DFT results

crystal  space group  case  lab value  functional  remark  result
AlInO3  R32  -  -  DFT (PBEsol)  doubtful  hole effective mass m_h* harmonically averaged over directions 1.727 m_0
zinc-blende GaP  F-43m  +1.5% biaxial strain in the (001) plane, other dimensions held  unstrained GaP (F-43m): hole mass = 0.6 m_e (single value)  DFT (PBEsol)  -  hole effective mass m_h* harmonically averaged over directions 0.190 m_0; strain energy 5.193 meV/atom; average of the two in-plane principal stresses (tension taken as positive) 2.727 GPa
LaTe2I2  -  atomically thin sheet, on the lattice of HfTe2I2  -  DFT (r2SCAN)  -  hole effective mass m_h* harmonically averaged over directions 0.648 m_0
cubic SrF2  Fm-3m  -  shear modulus = 34.5 GPa, Young's modulus = 88 GPa (298 K), C11 = 124 GPa, C12 = 43.05 GPa (fluorite, single crystal, 300 K, ultrasonic)  DFT (PBEsol)  -  hole effective mass m_h* harmonically averaged over directions 2.115 m_0; modulus of rigidity (Hill average) 34.48 GPa; Hill Young's modulus E_H 89.56 GPa; C11 126.1 GPa; C12 48.23 GPa